Task: estimate the HSE06 hybrid DFT result for a neutral Cd vacancy (site 5 of 7) in Cd7ZnSe5Te3 (P3m1) (48-atom cell) (remark: doubtful).
Answer: theoretical widest gap near the Fermi level 0.749 eV and net spin moment of the cell 0.000 μB

Q: What does r2SCAN meta-GGA give for Bi5Ir2O12 (C2/m, monoclinic)?
A: The shear modulus is 48 GPa and the Young's modulus is 128 GPa.

Task: estimate the SevenNet-l3i5 (machine-learned potential) result for VMo2Co9 (P-3m1, trigonal).
Answer: volume 11.4 Å³/atom

Q: What does HSE06 hybrid DFT give for VRe2O9 (P4/ncc, tetragonal)?
A: The theoretical band gap is 3.64 eV.

Task: estimate the r2SCAN+U result for CuFeCm2O6 (P2_1/c, monoclinic).
Answer: energy above hull 13 meV/atom, density 10.21 g/cm³, net moment 3 μB per formula unit and formation energy with spin-orbit coupling -2.458 eV/atom

Task: estimate the r2SCAN meta-GGA result for CaSiTeO6 (P312, trigonal).
Answer: rms displacement along one axis at 0 K (Ca) 0.047 Å, rms displacement along one axis at 0 K (Si) 0.041 Å, rms displacement along one axis at 0 K (Te) 0.028 Å and rms displacement along one axis at 0 K (O) 0.052 Å

Task: estimate the r2SCAN meta-GGA result for Ti2MnPd (P4/mmm).
Answer: formation energy -0.39 eV/atom

Q: What does r2SCAN meta-GGA give for LiPd6Si4 (P-6m2, hexagonal)?
A: The unscreened plasma energy of free electrons is 3.60 eV, the least unscreened plasma energy over polarisations is 3.34 eV, the lowest plasmon is 17.50 eV, the sunlight absorbed by an opaque piece is 42 %, the daylight through a 10 nm film is 29 % and the width of hyperbolic range is 0.00 eV.

Q: What does r2SCAN+rVV10 give for Th(HPO3)2 (P-3m1, trigonal)?
A: The quadrupole coupling size (O) is 5.09 MHz and the highest NQR line (O) is 1.52 MHz.

Q: What does DFT-LDA give for Y2GeC (R-3m, rhombohedral)?
A: The volume is 19.5 Å³/atom.

Q: What does vdW-DF-cx give for Heusler Co2MnSn?
A: The formation energy is -0.11 eV/atom.
As measured, Co2MnSn (Fm-3m) has a formation enthalpy of -62.41 kJ/mol (powder, 298 K, high-temperature direct synthesis calorimetry).

Q: What does r2SCAN+rVV10 give for Rb3TlCl6 (P2_1/c, monoclinic)?
A: The bulk over shear modulus is 2.20, the longitudinal sound speed is 2.90 km/s, the transverse sound speed is 1.54 km/s, the mean sound speed is 1.72 km/s, the Debye temperature is 164 K and the minimum lattice thermal conductivity is 0.34 W/(m K).

Q: What does r2SCAN+rVV10 shifted to the HSE06 gap give for CsRb2SrCl5 (Immm)?
A: The refractive index at long wavelengths is 1.56, the electronic permittivity is 2.44, the refractive index at 589 nm is 1.58, the birefringence at long wavelengths is 0.012, the birefringence at 589 nm is 0.013 and the Abbe number is 48.

Task: estimate the DFT-LDA result for SrCdWMoO8 (I-4) (remark: doubtful: it includes the strain energy of another functional's geometry).
Answer: formation energy -2.50 eV/atom

Q: What does r2SCAN+rVV10 give for La4SnTe3 (I4/mmm)?
A: The electrons per atom (filled shells, Sn 5p) is 3.0, the band centre from the Fermi level (filled shells, Sn 5p) is -1.54 eV, the electrons per atom (filled shells, Te 5s) is 1.6, the band centre from the Fermi level (filled shells, Te 5s) is -12.12 eV, the electrons per atom (filled shells, Te 5p) is 4.4 and the band centre from the Fermi level (filled shells, Te 5p) is -3.86 eV.

Task: estimate the HSE06 + SOC result for holes in the valence band of CaZnO2 (P3_121, trigonal) (remark: The holes are so heavy that they may hop rather than move in bands, which the calculation assumes).
Answer: highest power factor over relaxation time (300 K) 21 ×10¹⁰ W/(m K² s), highest power factor over relaxation time (600 K) 26 ×10¹⁰ W/(m K² s) and highest power factor over relaxation time (900 K) 25 ×10¹⁰ W/(m K² s)

Q: What does r2SCAN meta-GGA give for Rb2HgTe2 (Ibam, orthorhombic)?
A: The r2SCAN gap without the coupling is 1.56 eV.

Task: estimate the r2SCAN+rVV10 result for P63/mmc SrCuAs(0001) on P63/mmc MoTe2(0001), fit 2.
Answer: work of separation 0.760 J/m², shortest distance across 3.20 Å and interface dipole -1.89 eV

Q: What does PET-OMat-S (machine-learned potential) give for KLiO (Cmce, orthorhombic)?
A: The volume is 15.3 Å³/atom.

Q: What does r2SCAN meta-GGA give for Y2Au3Cd3 (R3m, rhombohedral)?
A: The bulk modulus is 88 GPa.

Q: What does r2SCAN+U give for Li7FeO5F (P1)?
A: The mean electron effective mass is 14.00 m_e.

Q: What does HISS give for Ti4Rh3Au5 (C2/m, monoclinic)?
A: The volume is 15.6 Å³/atom.

Q: What does r2SCAN meta-GGA give for Ba2Pt4In3Bi (P-4m2, tetragonal)?
A: The reflectance (450 nm) is 43 %, the reflectance (550 nm) is 58 %, the reflectance (633 nm) is 68 % and the reflectance (650 nm) is 69 %.

Q: What does r2SCAN shifted to the HSE06 gap + SOC give for FrK2TaPo4 (I-42m)?
A: The refractive index at 589 nm (across c) is 2.93 and the refractive index at 589 nm (along c) is 2.83.

Task: estimate the r2SCAN meta-GGA result for Mn2Co2IrPtGa2 (P-4m2, tetragonal).
Answer: states at the Fermi level 0.33 per eV per atom

Q: What does r2SCAN meta-GGA give for Ti2V3Ni (R-3m)?
A: The volume is 14.1 Å³/atom.

Task: estimate the r2SCAN+SOC result for AuSiAs (R3m, rhombohedral) (uniaxially strained by +3% along [11-20], zero transverse strain).
Answer: theoretical smallest direct gap 1.317 eV

Q: What does r2SCAN+rVV10 give for NaTl2PaTe4 (P2/m, monoclinic)?
A: The volume is 34.3 Å³/atom.

Task: estimate the r2SCAN+rVV10 result for Ba2OS (Pmn2_1, orthorhombic) (for T = 300 K).
Answer: cubic forces at classical thermal displacements percent of harmonic 19, four phonon percent of heat carrying phonons scattering 11 and tunnelling percent of conductivity 9

Q: What does r2SCAN+rVV10 give for Y3Sn5Bi2 (Cmmm, orthorhombic)?
A: The resistivity times mean free path along worst axis is 38.2 ×10⁻¹⁶ Ω m².

Q: What does r2SCAN meta-GGA give for La4AgAu3 (Pmm2, orthorhombic)?
A: The elastic constant (C11) is 82.1 GPa, the elastic constant (C12) is 52.9 GPa, the elastic constant (C13) is 50.1 GPa, the elastic constant (C22) is 94.1 GPa, the elastic constant (C23) is 57.1 GPa and the elastic constant (C33) is 94.6 GPa.

Q: What does LAK give for cubic perovskite KMgF3?
A: The isotropic shear modulus is 55.7 GPa, the isotropic Young's modulus is 137 GPa, the isotropic Poisson's ratio is 0.233, the elastic constant C11 is 166 GPa, the elastic constant C12 is 45.7 GPa and the elastic constant C13 is 45.7 GPa.
Measurements on it find a shear modulus of 48.8 GPa, a Poisson's ratio of 0.234 (perovskite, single crystal, 298 K, Hill average of single-crystal constants, ultrasonic pulse), a C11 of 138 GPa and a C12 of 44.1 GPa (298 K, ultrasonic pulse superposition).